PbSn₂O₃ [P2₁/m]; rev-vdW-DF2; mean spacing of the layers: 4.945 Å
alpha-quartz SiO2 [P3221]; HSE; theoretical band gap: 7.8 eV [measured: band gap = 9.0 eV (quartz, approximate)]
Sb₂O₃ [Pccn]; HSE; theoretical least direct gap: 3.19 eV [measured: optical gap = 3.32 eV (taking the transition as direct, at an unstated temperature, by diffuse reflectance, on a powder)]
CsLi2MnO4 [R3m]; r2SCAN+U; density: 3.45 g/cm³; energy above competing phases: 97 meV/atom
rock-salt PbSe [Fm-3m], -0.8% biaxial strain in the (001) plane; GGA-PBEsol (remark: without LO-TO splitting); highest zone-center phonon: 61 cm-1 [measured: unstrained PbSe (Fm-3m): zone-centre TO phonon = 44 cm⁻¹ (300 K)]
Zr₂Br₅Cl [Amm2]; r2SCAN+rVV10; density: 4.26 g/cm³; energy above competing phases: 2 meV/atom; cohesive energy: 4.26 eV/atom
K₅Na₃S₄ [I4̄2m]; HSEsol; volume: 29 Å³/atom
NbNi₆Al [Fm3̄m]; r²SCAN; density: 8.52 g/cm³; energy above competing phases: 34 meV/atom; cohesive energy: 5.07 eV/atom; states at Fermi level: 0.17 per eV per atom